Computed values

Pd$_8$As$_2$S (#12) / DFT-r2SCAN / CIE 1976 lightness 75 / a* coordinate in CIELAB color space 1 / colour coordinate b* -1 / chroma (C*$_{ab}$) 1
iron(III) selenite (#176) / r2SCAN+U / average phonon frequency of the Fe atoms 243 cm-1 / average phonon frequency of the Se atoms 263 cm-1 / average phonon frequency of the O atoms 427 cm-1
Co$_3$Pt (#139) / DFT-r2SCAN / wavelength at the reflectance minimum 500 nm / reflectance at the dip 58 %
orthorhombic dibarium silicate / DFT-HSE06 / lattice parameter a 7.496 Å / lattice parameter b 5.811 Å / c-axis lattice parameter 10.29 Å / theoretical density 5.434 g/cc / mean NN distance 1.922 Å / average distance between Si and its 4 nearest neighbours 1.635 Å [expt.: a = 7.513, b = 5.772, c = 10.225 Å (diffraction, on the paper's own axes), density = 5.4 g/cm³]